{"formula": "tetragonal Si5CGe4", "sg": "I-4m2, no. 119", "xc": "r²SCAN", "remark": "without LO-TO splitting", "maximum zone-center phonon frequency (no LO-TO splitting) [cm-1]": 557}
{"formula": "MoCoAl2", "sg": "P4/mmm", "xc": "HISS", "remark": "not the ground state; doubtful; without LO-TO splitting", "maximum zone-center phonon frequency (no LO-TO splitting) [cm-1]": 418}
{"formula": "C18H10Cl2N2O4", "sg": "P21/c", "case": "at 1.5 GPa", "xc": "r2SCAN+D3(BJ)", "remark": "without LO-TO splitting", "maximum zone-center phonon frequency (no LO-TO splitting) [cm-1]": 3258}
{"formula": "KSi", "sg": "I41/acd", "xc": "r²SCAN", "remark": "without LO-TO splitting", "maximum zone-center phonon frequency (no LO-TO splitting) [cm-1]": 487}
{"formula": "hexagonal Sr3V2O3S4", "sg": "P63, no. 173", "xc": "r2SCAN+U", "remark": "without LO-TO splitting", "maximum zone-center phonon frequency (no LO-TO splitting) [cm-1]": 852}
{"formula": "trigonal LaGa3Al2", "sg": "P-3m1, no. 164", "xc": "MACE-MPA-0 (machine-learned potential)", "remark": "without LO-TO splitting", "maximum zone-center phonon frequency (no LO-TO splitting) [cm-1]": 232}
{"formula": "tetragonal Hf2InGa", "sg": "P4/mmm, no. 123", "xc": "r²SCAN", "remark": "without LO-TO splitting", "maximum zone-center phonon frequency (no LO-TO splitting) [cm-1]": 208}
{"formula": "rhombohedral Ba3LaBiS6", "sg": "R-3c, no. 167", "xc": "r2SCAN+rVV10", "remark": "without LO-TO splitting", "maximum zone-center phonon frequency (no LO-TO splitting) [cm-1]": 297}
{"formula": "tetragonal PdVO4", "sg": "I41md, no. 109", "xc": "r2SCAN+U", "remark": "without LO-TO splitting", "maximum zone-center phonon frequency (no LO-TO splitting) [cm-1]": 743}
{"formula": "infinite-layer CaCuO2", "case": "uniaxial strain ε = +1% along [100]", "experiment": "CaCuO2 (infinite-layer, P4/mmm): highest zone-centre phonon 573 cm⁻¹ (film, 300 K, infrared reflectivity)", "xc": "PBEsol", "remark": "without LO-TO splitting", "maximum zone-center phonon frequency (no LO-TO splitting) [cm-1]": 614}
{"formula": "tetragonal MgCdHg2Te4", "sg": "I-42m, no. 121", "xc": "PET-MAD-S 1.6+D3(BJ) (machine-learned potential)", "remark": "without LO-TO splitting", "maximum zone-center phonon frequency (no LO-TO splitting) [cm-1]": 249}
{"formula": "wolframite-type MgWO4", "sg": "P2/c, no. 13", "case": "shear strain of +3.38% between the [100] and [010] directions", "experiment": "unstrained MgWO4 (wolframite, P2/c): highest zone-centre phonon 916.8 cm⁻¹ (298 K, highest Raman-active mode, Ag; infrared modes not listed, Raman spectroscopy)", "xc": "r2SCAN+D3(BJ)", "remark": "without LO-TO splitting", "maximum zone-center phonon frequency (no LO-TO splitting) [cm-1]": 928}